Calculated properties

HSE03 gives tetragonal ordered CdSe0.2Te0.8 [I-4m2, No. 119] a calculated band gap of 1.20 eV. In experiments on CdSe0.2Te0.8 (alloy, F-43m), the band gap is 1.43 eV (photoluminescence).
HSE06 predicts that trigonal ordered MgTe0.8S0.2 [P3m1, No. 156] has a calculated band gap of 2.46 eV.
r²SCAN gives tetragonal N7 Nb2 Ti4 [P-4m2, No. 115] a calculated band gap of 0.00 eV.
r²SCAN predicts that rhombohedral Rh1 Ru1 Sc1 Te2 Zr1 [R3m, No. 160] has a calculated band gap of 1.13 eV.
HSE06 predicts that L-Mg2NF has a calculated band gap of 3.60 eV.
r²SCAN predicts that FeAsSe [Pmn21] has a calculated band gap of 0.00 eV. Experiment gives FeAsSe (arsenopyrite type, P21/c) a band gap of 0.6 eV (ceramic, thermal gap, from data at 600-900 K, resistivity versus temperature).
HSE06 predicts that monoclinic Np1 Rb3 S4 [P2/c, No. 13] has a calculated band gap of 1.15 eV.
HSE06 gives the (110) surface of BaCa2Mg [P4mm] (5.8 Å film) a calculated band gap of 0.00 eV.
HSE06 predicts that orthorhombic Ba1 Fe1 Si1 [Cmcm, No. 63] has a calculated band gap of 0.00 eV.
HISS gives tetragonal Al2 B1 La1 Ru2 [P4/mmm, No. 123] a calculated band gap of 0.00 eV.
r²SCAN+rVV10 gives monoclinic C8H10 [P2_1/c, No. 14] a calculated band gap of 4.47 eV.
r²SCAN+rVV10 predicts that orthorhombic ordered Cs0.5Li0.5NpSe2 [Cmcm, No. 63] has a calculated band gap of 0.36 eV.
PBEsol+D3 gives tetragonal silver bismuth sulfide (AgBiS2) [P4mm, No. 99] a calculated band gap of 0.00 eV. Measurements on AgBiS2 (alloy, Fm-3m) find a band gap of 0.79 eV (photothermal deflection spectroscopy).
r²SCAN+D3(BJ)-ATM gives trigonal Na1 O9 Rb2 Ta3 [P-3m1, No. 164] a calculated band gap of 2.61 eV.
HSE06 predicts that Li2SrUCl8 [Cmmm] has a calculated band gap of 3.29 eV.
r²SCAN+rVV10 predicts that Hf2(PO4)2(SeO4) [Pc] has a calculated band gap of 4.28 eV.
r²SCAN predicts that tetragonal Ni10 Si2 Y1 [P4/nmm, No. 129] has a calculated band gap of 0.00 eV.
PBEsol+DMFT predicts that trigonal Al1 H6 K1 Ru1 [P312, No. 149] has a calculated band gap of 2.23 eV.
HSE06 gives rhombohedral Ga1 Mg1 Na1 O12 S3 [R3c, No. 161] a calculated band gap of 5.86 eV.
HSE06+D3 gives C5H6N4S [P21] a calculated band gap of 2.19 eV.
DSH gives hexagonal F1 Te1 Y1 [P6_3mc, No. 186] a calculated band gap of 2.58 eV.
MN12-SX predicts that tetragonal Ag2 Au1 Zn1 [P4/mmm, No. 123] has a calculated band gap of 0.00 eV.
PBEsol gives Sc6O5 [C2/m] a calculated band gap of 0.00 eV.
LMBJ predicts that hexagonal ordered Hg0.5Cd0.5S0.5Se0.5 [P6_3mc, No. 186] (in the HgZnSSe lattice) has a calculated band gap of 1.16 eV.
LDA predicts that hexagonal Au1 Ca2 P2 Pt1 [P-6m2, No. 187] has a calculated band gap of 0.00 eV.
HSE06 gives Rb2Co3Se4 [Fmmm] a calculated band gap of 2.01 eV.
HISS+SOC gives monoclinic Al2 As1 N2 P2 Sb3 [Cm, No. 8] (in the In3Al2AsN2P2 lattice) a calculated band gap of 0.00 eV.
LAK predicts that monoclinic Ga2 S1 Se1 Te1 [Cc, No. 9] has a calculated band gap of 2.20 eV.
HSE06 predicts that orthorhombic Cu1 Eu1 Pr1 S3 [Pnma, No. 62] (remark: 4f levels left out) has a calculated band gap of 1.17 eV.
r²SCAN+rVV10 predicts that monoclinic S6 Ta1 Ti2 [C2/m, No. 12] has a calculated band gap of 0.00 eV.
HSE12 gives rhombohedral Al1 O2 Pd1 [R-3m, No. 166] a calculated band gap of 0.00 eV.
HSE06 gives triclinic C15H18N2 [P-1, No. 2] a calculated band gap of 3.97 eV.